{"compound": "YCmS3", "space_group": "Cmcm", "method": "DFT-HSE06", "calculated lowest direct bandgap [eV]": 2.07, "calculated band gap with SOC [eV]": 1.64}
{"compound": "K3SmAs2S8", "space_group": "C2/c", "method": "LAK", "remark": "4f levels left out", "calculated lowest direct bandgap [eV]": 2.42, "experimental value": "band gap = 2.2 eV (UV/vis/NIR spectroscopy)"}
{"compound": "In2NaPaSe4", "space_group": "P2/m", "method": "r2SCAN+rVV10", "Se 4p orbital occupancy per atom": 4.5, "band center ε_4p − E_VBM of occupied Se states [eV]": -2.85}
{"compound": "zinc blende indium arsenide", "system": "cadmium dopant on an indium site", "method": "DFT-HSE06", "(0/-1) CTL above the VBM [eV]": 0.02, "(0/-1) CTL below the CBM [eV]": 0.40, "experimental value": "InAs (F-43m): defect level above the valence band = 20 meV (for Cd, acceptor)"}
{"compound": "W2Ru5Al", "space_group": "Amm2", "system": "on the lattice of W2Ru5Co", "method": "DFT-r2SCAN", "mean nearest-neighbour (NN) spacing [Å]": 2.617, "mean bond length between the Al site and its 12 nearest neighbours [Å]": 2.676}
{"compound": "In2AlP2As", "space_group": "Cm", "method": "DFT-r2SCAN", "atomic volume [A^3/atom]": 24.7}
{"compound": "Pm-3m MgPd(111) on P-3m1 HfTe2(0001)", "method": "r2SCAN+rVV10", "interface separation energy [J/m2]": 1.05, "closest atomic contact across the interface [Å]": 2.58, "work function difference (MgPd minus HfTe2) [eV]": -0.426}
{"compound": "rock salt rubidium bromide", "method": "DFT-r2SCAN", "shear modulus G [GPa]": 7.1, "Young's modulus (Y) [GPa]": 18, "experimental value": "shear modulus = 6.5 GPa (298 K, Hill average of single-crystal elastic constants, ultrasonic), Young's modulus = 16.71 GPa (NaCl structure, polycrystal, 298 K, Voigt-Reuss-Hill average of single-crystal constants, from single-crystal elastic constants)"}
{"compound": "Co3Mn2Zn", "space_group": "Cmmm", "method": "DFT-r2SCAN", "net magnetic moment μ [μB/atom]": 1.82}
{"compound": "Ca2As2Te", "space_group": "I4/mmm", "method": "r2SCAN+rVV10", "avg. Bader charge (Ca) [e]": 1.42, "avg. Bader charge (As) [e]": -0.68, "avg. Bader charge (Te) [e]": -1.47}
{"compound": "NbNi2Ti2", "space_group": "P4/mbm", "method": "DFT-r2SCAN", "heat of formation [eV/atom]": -0.23}
{"compound": "a-InGaZnO4", "system": "Ga-site P", "method": "DFT-HSE06", "remark": "this method failed its lab check; a learned potential made the glass; only 2 of 6 sites gave a value", "SD of the (+2/+1) level above EV over sites [eV]": 0.21}